First-principles data

r2SCAN predicts that YGaF<sub>6</sub> in #225 has a rate of change of the band gap with pressure of 62.0 meV/GPa, a computed band-gap deformation potential dE_g/d ln V of -6.05 eV, a computed derivative of the smallest direct gap with respect to ln V of -6.05 eV and a bulk modulus under hydrostatic loading of 97.6 GPa.
r2SCAN gives Sr2GaRuO6 in Fm-3m a rate of change of the band gap with pressure of -7.1 meV/GPa, a computed band-gap deformation potential dE_g/d ln V of 1.28 eV, a computed derivative of the smallest direct gap with respect to ln V of 0.75 eV, a log-log slope of magnetic moment versus volume of 0.16 and a bulk modulus under hydrostatic loading of 179 GPa.
r2SCAN predicts that Cd3Al2Si3O12 in Ia-3d has a rate of change of the band gap with pressure of 43.2 meV/GPa, a computed band-gap deformation potential dE_g/d ln V of -7.81 eV, a computed derivative of the smallest direct gap with respect to ln V of -7.84 eV and a bulk modulus under hydrostatic loading of 181 GPa.
r2SCAN gives CuIrSiS<sub>4</sub> in #74 a rate of change of the band gap with pressure of 3.3 meV/GPa, a computed band-gap deformation potential dE_g/d ln V of -0.39 eV, a computed derivative of the smallest direct gap with respect to ln V of 0.05 eV and a bulk modulus under hydrostatic loading of 118 GPa.
r2SCAN gives β-NaFeO2-type lithium gallium sulfide a rate of change of the band gap with pressure of 81.2 meV/GPa, a computed band-gap deformation potential dE_g/d ln V of -3.83 eV, a computed derivative of the smallest direct gap with respect to ln V of -3.83 eV and a bulk modulus under hydrostatic loading of 47.2 GPa.
r2SCAN+rVV10 gives Sr14Sn3P12 in R3 a rate of change of the band gap with pressure of 6.3 meV/GPa, a computed band-gap deformation potential dE_g/d ln V of -0.29 eV, a computed derivative of the smallest direct gap with respect to ln V of -0.11 eV and a bulk modulus under hydrostatic loading of 45.9 GPa.
r2SCAN gives Cu<sub>2</sub>ZrTeSeS in #12 a rate of change of the band gap with pressure of -75.9 meV/GPa, a computed band-gap deformation potential dE_g/d ln V of 2.80 eV, a computed derivative of the smallest direct gap with respect to ln V of 1.53 eV and a bulk modulus under hydrostatic loading of 36.9 GPa.
r2SCAN predicts that LaY<sub>3</sub>(BO<sub>3</sub>)<sub>4</sub> in #155 has a rate of change of the band gap with pressure of 55.6 meV/GPa, a computed band-gap deformation potential dE_g/d ln V of -7.37 eV, a computed derivative of the smallest direct gap with respect to ln V of -7.37 eV and a bulk modulus under hydrostatic loading of 133 GPa.
r2SCAN+U gives Ca2FeAsO6 in P4mm a rate of change of the band gap with pressure of 30.0 meV/GPa, a computed band-gap deformation potential dE_g/d ln V of -2.43 eV, a computed derivative of the smallest direct gap with respect to ln V of -2.52 eV, a log-log slope of magnetic moment versus volume of 0.14 and a bulk modulus under hydrostatic loading of 80.8 GPa.
r2SCAN+rVV10 gives C<sub>4</sub>H<sub>8</sub>N<sub>2</sub>O<sub>2</sub>S in #2 a rate of change of the band gap with pressure of -74.4 meV/GPa, a computed band-gap deformation potential dE_g/d ln V of 1.00 eV, a computed derivative of the smallest direct gap with respect to ln V of 0.90 eV and a bulk modulus under hydrostatic loading of 13.5 GPa.
r2SCAN predicts that Li3LaSe3 in R-3 has a rate of change of the band gap with pressure of -29.4 meV/GPa, a computed band-gap deformation potential dE_g/d ln V of 1.09 eV, a computed derivative of the smallest direct gap with respect to ln V of 0.62 eV and a bulk modulus under hydrostatic loading of 36.9 GPa.
r2SCAN+U predicts that NiTi<sub>4</sub>(PO<sub>4</sub>)<sub>6</sub> in #148 has a rate of change of the band gap with pressure of 36.0 meV/GPa, a computed band-gap deformation potential dE_g/d ln V of -4.12 eV, a computed derivative of the smallest direct gap with respect to ln V of -4.12 eV, a log-log slope of magnetic moment versus volume of -0.07 and a bulk modulus under hydrostatic loading of 114 GPa.
r2SCAN predicts that SbO<sub>2</sub>F in #9 has a rate of change of the band gap with pressure of 64.5 meV/GPa, a computed band-gap deformation potential dE_g/d ln V of -4.30 eV and a bulk modulus under hydrostatic loading of 66.7 GPa.
r2SCAN predicts that Cu<sub>6</sub>MnTaSe<sub>8</sub> in #216 has a rate of change of the band gap with pressure of -16.5 meV/GPa, a computed band-gap deformation potential dE_g/d ln V of 0.61 eV, a log-log slope of magnetic moment versus volume of -0.11 and a bulk modulus under hydrostatic loading of 36.8 GPa.
r2SCAN gives rhombohedral barium titanium oxide a rate of change of the band gap with pressure of -53.5 meV/GPa, a computed band-gap deformation potential dE_g/d ln V of 6.12 eV, a computed derivative of the smallest direct gap with respect to ln V of 9.13 eV and a bulk modulus under hydrostatic loading of 114 GPa. In the lab, it shows a bulk modulus of 124 GPa (rhombohedral perovskite, 175 K, high-pressure neutron powder diffraction).
r2SCAN+rVV10 predicts that MgHg<sub>2</sub>Se<sub>3</sub> in #44 has a rate of change of the band gap with pressure of 42.1 meV/GPa, a computed band-gap deformation potential dE_g/d ln V of -2.19 eV, a computed derivative of the smallest direct gap with respect to ln V of -2.19 eV and a bulk modulus under hydrostatic loading of 52.0 GPa.
r2SCAN predicts that AlH3 in Pnnm has a rate of change of the band gap with pressure of 58.9 meV/GPa, a computed band-gap deformation potential dE_g/d ln V of -2.77 eV, a computed derivative of the smallest direct gap with respect to ln V of -2.75 eV and a bulk modulus under hydrostatic loading of 47.0 GPa. As measured, AlH3 (R-3c) has a bulk modulus of 40 GPa.
r2SCAN+rVV10 predicts that Rb<sub>2</sub>CoSe<sub>2</sub> in #72 has a rate of change of the band gap with pressure of -23.5 meV/GPa, a computed band-gap deformation potential dE_g/d ln V of 0.58 eV, a computed derivative of the smallest direct gap with respect to ln V of 0.58 eV, a log-log slope of magnetic moment versus volume of 0.18 and a bulk modulus under hydrostatic loading of 24.9 GPa.
r2SCAN+U predicts that orthopyroxene-type cobalt(II) metasilicate has a rate of change of the band gap with pressure of -22.0 meV/GPa, a computed band-gap deformation potential dE_g/d ln V of 2.27 eV, a computed derivative of the smallest direct gap with respect to ln V of 1.98 eV, a log-log slope of magnetic moment versus volume of 0.01 and a bulk modulus under hydrostatic loading of 103 GPa.
r2SCAN+rVV10 gives C24H20BCs in I-42m a rate of change of the band gap with pressure of -120 meV/GPa, a computed band-gap deformation potential dE_g/d ln V of 1.05 eV, a computed derivative of the smallest direct gap with respect to ln V of 0.60 eV and a bulk modulus under hydrostatic loading of 8.8 GPa.
r2SCAN predicts that Dy2Ti2O7 in Fd-3m (remark: 4f levels left out) has a rate of change of the band gap with pressure of 12.8 meV/GPa, a computed band-gap deformation potential dE_g/d ln V of -2.67 eV, a computed derivative of the smallest direct gap with respect to ln V of -2.10 eV and a bulk modulus under hydrostatic loading of 209 GPa. As measured, Dy2Ti2O7 (Fd-3m) has a bulk modulus of 197 GPa (single crystal, resonant ultrasound spectroscopy).
r2SCAN gives PbTeO<sub>4</sub> (lead(II) tellurate) in #15 a rate of change of the band gap with pressure of 28.5 meV/GPa, a computed band-gap deformation potential dE_g/d ln V of -2.67 eV, a computed derivative of the smallest direct gap with respect to ln V of -3.01 eV and a bulk modulus under hydrostatic loading of 93.8 GPa.
r2SCAN gives α-SnF2 in C2/c a rate of change of the band gap with pressure of -61.5 meV/GPa, a computed band-gap deformation potential dE_g/d ln V of 1.03 eV, a computed derivative of the smallest direct gap with respect to ln V of 1.03 eV and a bulk modulus under hydrostatic loading of 16.8 GPa. As measured, it has a bulk modulus of 17.19 GPa (monoclinic, single crystal, 293 K, adiabatic, Hill average of single-crystal constants, ultrasonic pulse).
r2SCAN+U gives Sr<sub>3</sub>Ni<sub>2</sub>O<sub>5</sub> in #71 a rate of change of the band gap with pressure of 0.9 meV/GPa, a computed band-gap deformation potential dE_g/d ln V of -0.10 eV, a computed derivative of the smallest direct gap with respect to ln V of -0.51 eV and a bulk modulus under hydrostatic loading of 120 GPa.